| Formula | Space group | System | Method | Remark | Result | observed |
|---|---|---|---|---|---|---|
| Sc5As4Te | Immm | - | DFT-r2SCAN | - | bare plasma frequency ω_pl 3.06 eV; Fermi velocity v_F (rms) 6.01 ×10⁵ m/s; ρ_0λ product 32.6 ×10⁻¹⁶ Ω m²; min. plasma freq. 2.45 eV; maximum plasma frequency 3.46 eV; product of bulk resistivity and mean free path (ρ_0λ) along the optimal axis 26.6 ×10⁻¹⁶ Ω m² | - |
| Fe2Co3Pt | P4mm | - | DFT-PBEsol | doubtful: it relaxed to a cell whose proportions differ from the given one's by over 8% | lowest Γ-point phonon frequency excluding acoustic modes (imaginary reported as negative) 89.43 cm-1 | - |
| In2Ti2O7 | C2/m | point defect In(Ti), in the growth limit that most favours this defect | r2SCAN with HSE06 band edges | - | E_form (E_F at midgap) 1.45 eV | - |
| SnF3 | Fm-3m | - | DFT-r2SCAN | has imaginary modes | wavenumber of the most imaginary phonon mode -56 cm-1; frequency of the highest phonon mode 593 cm-1; frequency of the highest longitudinal optical (LO) mode at the Γ point 583 cm-1 | - |
| ScGe2 | I4_1/amd | - | DFT-r2SCAN | - | elastic constant C11 177 GPa; elastic constant C12 62.4 GPa; elastic constant C13 53.3 GPa; elastic constant C33 109 GPa; elastic constant C44 64.7 GPa; elastic constant C66 86.5 GPa | - |
| CaIrAl | Pbcm | - | DFT-r2SCAN | - | unscreened Drude ħω_p 3.22 eV; minimum unscreened plasma energy over polarizations 1.88 eV; first (lowest) plasmon energy 12.74 eV; α_s (opaque sample) 46 %; visible transmittance T_vis at a film thickness of 10 nm 27 %; spectral width of the hyperbolic regime 0.10 eV | - |
| SnS2 | R-3m | - | r2SCAN with spin–orbit coupling | - | intrinsic thermopower at 900 K with a scattering rate proportional to the density of states -917 uV/K | - |
| C10H4I2O3 | P-1 | - | r2SCAN+rVV10 | - | ∂E_g/∂p -206 meV/GPa; calculated V(dE_g/dV) 2.72 eV; calculated direct-gap volume deformation potential a_V 2.59 eV; incompressibility K 13.2 GPa | - |
| δ-NbN(100) covered by TiSi2(111) [Fddd] | - | - | r2SCAN+rVV10 | - | interfacial work of separation 1.66 J/m2; minimum interfacial distance 1.85 Å; CPD 1.44 eV | - |
| Mn4CP | I422 | - | PBEsol+DMFT | - | maximum long-time d-shell magnetic moment in the paramagnetic phase 1.874 μ_B; highest instantaneous on-site magnetic moment of the d electrons 2.658 μ_B; effective mass enhancement 4.198 | - |
| Pd2Pt3Zn3 | Immm | - | DFT-r2SCAN | - | resistivity–mean free path product along the worst axis 22.4 ×10⁻¹⁶ Ω m² | - |
| AgHg2AlS4 | I-42m | Sr on Ag's site, in the growth that favours it most | r2SCAN with HSE06 band edges | - | E_form (E_F at midgap) 0.57 eV | - |
| Na2CuPS4 | I-42m | - | MACE-MPA-0 (machine-learned potential) | - | elastic stiffness constant C11 50.46 GPa; elastic stiffness constant C12 32.53 GPa; elastic stiffness constant C13 28.82 GPa; elastic stiffness constant C33 69.39 GPa; elastic stiffness constant C44 -7.55 GPa | - |
| Cs2Rb3IO6 | C2/m | - | DFT-r2SCAN | - | energy above the convex hull 0.0 meV/atom; atomization energy per atom 3.12 eV atom⁻¹; crystal density 4.99 g/cc; SOC-corrected formation energy -1.287 eV atom⁻¹ | - |
| Ba2CaTeO6 | Fm-3m | 300 K | DFT-r2SCAN | - | third- to second-order force ratio F_3/F_2 in percent at classical thermal displacements 14; four-phonon percentage of the total scattering rate of heat-carrying phonons 31; percent of lattice heat conduction due to interband phonon tunneling 6 | - |
| TiIrPdAl | F-43m | - | DFT-r2SCAN | - | number of electrons in occupied 3d states per Ti atom 2.8; centroid of the occupied Ti 3d PDOS (E_F = 0) -2.98 eV; number of electrons in occupied 5d states per Ir atom 8.1; centroid of the occupied Ir 5d PDOS (E_F = 0) -3.53 eV; number of electrons in occupied 4d states per Pd atom 9.3; centroid of the occupied Pd 4d PDOS (E_F = 0) -4.18 eV | - |
| FeAl2Ge | P4_2/mnm | (111) surface plane | DFT-r2SCAN | - | WF 4.34 eV | - |
| SrRuN | P42/mmc | - | DFT-PBEsol | - | K_0 106 GPa | - |
| Hf2CrN3 | P-3m1 | - | PBEsol+DMFT | - | maximum long-time d-shell magnetic moment in the paramagnetic phase 2.046 μ_B; highest instantaneous on-site magnetic moment of the d electrons 2.514 μ_B | - |
| Rh8In | I4/mmm | - | DFT-r2SCAN | - | V_zz(In) 1.74 ×10²¹ V/m²; η_Q(In) 0.00; modulus of the indium nuclear quadrupole coupling e²Qq/h 32.4 MHz; maximum indium nuclear quadrupole resonance (NQR) frequency 5.40 MHz | - |
| LaPdIn6 | P4/mmm | - | DFT-r2SCAN | - | D(E_F) 0.30 per eV per atom | - |
| (NO)(BF4) | Pnma | - | HSE06+D3 | - | calculated minimum direct band gap 4.95 eV; crystal density 2.19 g/cc; energy relative to the most stable decomposition products -67 meV/atom | density 2.185 g/cm³ (rhombic, 298 K) |
| Ti4CrFe3 | P4/mmm | - | DFT-r2SCAN | - | N_3d(E_F) of Ti in states/(eV·Ti atom) 0.41; N_3d(E_F) of Cr in states/(eV·Cr atom) 0.88; N_3d(E_F) of Fe in states/(eV·Fe atom) 0.24 | - |
| Cs4ZnBi2 | C222_1 | - | r2SCAN+rVV10 | - | number of electrons in occupied 6p states per Bi atom 4.6; DOS-weighted average of E − E_VBM over occupied Bi 6p states -0.93 eV | - |
| CrCoRh2 | I4/mmm | - | DFT-r2SCAN | - | reflectance at 450 nm 63 %; reflectance at 550 nm 66 %; reflectance at 633 nm 69 %; reflectance at 650 nm 70 % | - |
| stannite Cu2HgSnSe4 | I-42m | -1% biaxial strain in the (001) plane | AM05 | - | average volume per atom 24.9 Å^3/atom | unstrained Cu2HgSnSe4 (I-42m): volume 24.25 Å³/atom (diffraction) |
| Cs2CaBr4 | I4/mmm | - | DFT-HSE06 | - | calculated bandgap energy 5.61 eV | - |
| Sc4Zr | I4/m | - | DFT-r2SCAN | - | reflectance at 450 nm 48 %; reflectance at 550 nm 53 %; reflectance at 633 nm 55 %; reflectance at 650 nm 55 % | - |
| YSc2ZrN4 | P2/m | - | DFT-r2SCAN | - | ε′(633 nm) 1.8; imaginary permittivity ε″ at 633 nm 0.46 | - |
| Y3SbTe2 | Immm | - | DFT-r2SCAN | - | ΔE_f -1.54 eV atom⁻¹ | - |
| InWO4 | Cmmm | - | r2SCAN+U and HSE06 | - | static dielectric constant 24.4 | - |
| YFeIr | Imma | iridium-193 Mössbauer spectra | DFT-r2SCAN | - | Ir isomer shift δ (vs. Ir metal) 1.24 mm/s | - |